{"compound": "WSi3O8", "space_group": "Immm, No. 71", "method": "r2SCAN+D3(BJ)-ATM", "volume [Å³/atom]": 8.7}
{"compound": "SrAuAl4Ge2", "space_group": "R-3m", "method": "r2SCAN", "volume [Å³/atom]": 21.2}
{"compound": "Ti2GaN", "space_group": "R-3m, No. 166", "method": "PBEsol", "volume [Å³/atom]": 12.7}
{"compound": "UAl3", "space_group": "Pm-3m, No. 221", "method": "PBEsol", "volume [Å³/atom]": 18.8, "experimental value": "volume = 19.23 Å³/atom (diffraction)"}
{"compound": "Ba4SrFeSb2O12", "space_group": "I4/mmm", "method": "r2SCAN+U", "volume [Å³/atom]": 15.0}
{"compound": "Cd2HgMg2S4Se", "space_group": "C2, No. 5", "system": "C2 order with 50% unlike pairs", "method": "PET-OMAD-S (machine-learned potential)", "volume [Å³/atom]": 19.6}
{"compound": "HfV2C2", "space_group": "R-3m, No. 166", "method": "optB86b-vdW", "volume [Å³/atom]": 11.6}
{"compound": "Na3ReF8", "space_group": "I4/mmm, No. 139", "method": "r2SCAN", "volume [Å³/atom]": 11.9}